Crystal & Symmetry & Theory & Result & measured \\
\hline
Ti$_{3}$CoPt$_{2}$ & #123 & r2SCAN & Ti 3d PDOS at E$_{F}$ (states/eV/Ti atom) 1.21; Co 3d PDOS at E$_{F}$ (states/eV/Co atom) 0.32; Pt 5d PDOS at E$_{F}$ (states/eV/Pt atom) 0.31 & - \\
NiUCl$_{6}$ & #12 & HSE06 & highest U on-site moment magnitude within atom-centered spheres 1.85 Bohr magnetons; highest Ni on-site moment magnitude within atom-centered spheres 1.69 Bohr magnetons & - \\
K$_{2}$NaSnF$_{8}$ & #10 & r²SCAN shifted to the HSE06 gap & refractive index n (λ → ∞) 1.38; high-frequency dielectric constant 1.92; real part of the complex refractive index at 589 nm 1.40; double refraction at long wavelengths 0.103; Δn(589 nm) 0.121; ν$_{d}$ 46 & - \\
hexagonal GaP & - & r2SCAN & theoretical direct band gap 1.744 eV & GaP (P63mc): band gap 2.19 eV (nanostructure, film, 10 K, photoluminescence excitation) \\
Bi$_{3}$O$_{3}$(AsO$_{4}$) & #160 & r2SCAN & theoretical band gap E$_{g}$ 2.71 eV & - \\
Sr$_{3}$LaMnCrO$_{8}$ & #38 & r²SCAN+U & size of the Mn NMR quadrupolar coupling C$_{Q}$ 5.56 MHz; highest pure quadrupole resonance frequency of manganese 1.62 MHz; main component V$_{zz}$ of the EFG tensor at Cr 0.31 ×10²¹ V/m²; electric field gradient asymmetry η at the chromium nucleus 0.78; size of the Cr NMR quadrupolar coupling C$_{Q}$ 1.11 MHz; highest pure quadrupole resonance frequency of chromium 0.607 MHz & - \\
distorted rutile MoO$_{2}$ & - & vdW-DF3-opt2 & V/N 11.0 A^3/atom & volume 10.83 Å³/atom (diffraction) \\
film of I-42m Cu$_{2}$HgGeS$_{4}$(001) on I4/mmm SnF$_{4}$(001) & - & r²SCAN+rVV10 with HSE06 band edges & ΔE$_{v}$ (film relative to the substrate) 5.05 eV; ΔE$_{c}$ (film relative to the substrate) 0.59 eV & - \\